DFT results

tetragonal Mn2VF8 (space group #121)
functional: r²SCAN + spin-orbit coupling
spin magnetization μ₀M: 1.04 T

cubic bismuth monoselenide (space group #225)
functional: TPSS
atomic volume: 28.9 Å^3/atom
measured: volume = 26.87 Å³/atom (diffraction)

tetragonal Ta2Au3 (space group #139)
functional: r2SCAN meta-GGA
atomic volume: 17.4 Å^3/atom

cubic LiPt4Sn7 (space group #215)
functional: r2SCAN meta-GGA
shear modulus μ: 35 GPa
Young's modulus: 93 GPa